Simulation summary

Crystal	Space group	Case	Method	Remark	Result	measured
LaHfSbO6	P-31c	-	r2SCAN	-	gap slope with pressure 34.9 meV/GPa; theoretical gap slope with log volume -4.60 eV; theoretical least direct gap slope with log volume -5.21 eV; hydrostatic bulk modulus 132 GPa	-
CuGa2O4	I41/amd	-	r2SCAN+U	-	Curie Weiss temperature -19 K	-
Mn2CoGe	Imm2	-	r2SCAN	-	largest atomic moment 3.50 μB; magnetisation 0.00 T; size of the spin polarisation at Fermi level 0.00 %; lead of parallel spins over the best other order -43 meV per magnetic atom	Mn2CoGe (F-43m): saturation moment per atom 0.7475 μB (polycrystal, 5 K, SQUID)
tetragonal NbHfC2	P4/mmm	-	r2SCAN	-	field gradient Vzz (Hf) 1.95 ×10²¹ V/m²; field gradient's asymmetry (Hf) 0.00; quadrupole coupling size (Hf) 159 MHz; highest NQR line (Hf) 34.0 MHz; field gradient Vzz (Nb) -3.13 ×10²¹ V/m²; field gradient's asymmetry (Nb) 0.00	-
Ag2HgSiSe2S2	C2	-	r2SCAN shifted to the HSE06 gap	-	refractive index at long wavelengths 2.67; electronic permittivity 7.11; refractive index at 589 nm 2.94; birefringence at long wavelengths 0.061; birefringence at 589 nm 0.143; onset of direct absorption at 1 per μm 1.46 eV	-
tetragonal Rh4Cr	I4/m	uniaxial strain ε = -1% along [100]	SevenNet-0 (machine-learned potential)	-	lowest optical phonon at the zone centre (negative if imaginary) 107.9 cm⁻¹	-
HfMoCo4Zn2	P4/mmm	-	r2SCAN	-	density 10.20 g/cm³; energy above competing phases 19 meV/atom; cohesive energy 4.36 eV/atom; states at Fermi level 0.35 per eV per atom	-
SrAu2	P6/mmm	-	r2SCAN	-	theoretical band gap 0.0 eV	-
cubic PdCu3K4F12	Im-3m	-	HSE06	-	theoretical band gap 2.3 eV	-
orthorhombic SnInYLa	Amm2	-	r2SCAN	-	electrons per atom (filled shells, La 5d) 2.2; band centre from the Fermi level (filled shells, La 5d) -1.63 eV; electrons per atom (filled shells, La 4f) 0.1; band centre from the Fermi level (filled shells, La 4f) -1.33 eV; electrons per atom (filled shells, Y 4d) 1.8; band centre from the Fermi level (filled shells, Y 4d) -1.57 eV	-
K4Mg3VF12	Im-3m	-	r2SCAN+U shifted to the HSE06 gap	-	onset of direct absorption at 10 per μm 9.53 eV; direct absorption at 589 nm 0.00 per μm; efficiency of an ideal solar cell 0.5 μm thick by direct absorption 0.0 %	-
tetragonal SnBeLi2S4	I-4	-	MACE-MPA-0 (machine-learned potential)	-	lowest optical phonon at the zone centre (negative if imaginary) 123.8 cm⁻¹	-
tetragonal MnFr3H5	I4/mcm	-	r2SCAN+rVV10	-	mean Bader charge (Fr) 0.77 e; mean Bader charge (Mn) 0.98 e; mean Bader charge (H) -0.66 e	-
hexagonal GaZnCo6Si4	P6/mmm	-	HSE12s	-	net moment 0.8 μB per atom	-
2H-NiBaO3	P63/mmc	Au(Ni), 1 in every 6 substituted	PBEsol+DMFT	-	largest lasting moment of a d shell in the paramagnet 0.620 μB; largest instantaneous moment of a d shell 1.267 μB	-
rhombohedral ScRbC2O6	R-3	-	HSE06	-	volume 14 Å³ per atom	-
orthorhombic Al3BP2As2	Pmm2	-	GFN1-xTB (tight binding)	-	elastic Debye temperature 394.3 K	-
cubic GaSb(110) covered by monoclinic Bi2Ti4O11(201)	-	-	r2SCAN+rVV10	-	work of separation 0.54 J/m²; shortest distance across 1.86 Å	-
monoclinic CdPb3SeTe3(010) slab	Cm	11.0-Å-thick slab	SevenNet-l3i5 (machine-learned potential)	-	surface energy 0.3 J/m²	-
rhombohedral BiSbTe3	R3m	-	HSE06 + spin-orbit coupling	-	undoped Seebeck coefficient (a, 600 K) -5 μV/K; undoped Seebeck coefficient (c, 300 K) 195 μV/K; undoped Seebeck coefficient (c, 600 K) 190 μV/K; undoped Seebeck coefficient (c, 900 K) 171 μV/K	-
RbNa5Be8O11	P-1	at 300 K	r2SCAN	-	lattice thermal conductivity (a) 1.9 W/(m K); lattice thermal conductivity (b) 1.8 W/(m K); lattice thermal conductivity (c) 0.91 W/(m K)	-
orthorhombic RhTi3	Immm	-	r2SCAN	-	colour CIELAB (L*) 81; colour CIELAB (a*) 1; colour CIELAB (b*) 7; colour CIELAB (C*) 8	-
L12 Co3Ta	-	+1.6% isotropic strain within the (111) plane	PBEsol	without LO-TO splitting	top optical phonon 264 cm⁻¹	-
rhombohedral In3AgTl2F12	R-3m	-	r2SCAN shifted to the HSE06 gap	-	onset of direct absorption at 1 per μm 5.10 eV; theoretical onset above band gap 0.16 eV; onset of direct absorption at 10 per μm 5.88 eV; direct absorption at 589 nm 0.00 per μm; efficiency of an ideal solar cell 0.5 μm thick by direct absorption 0.0 %	-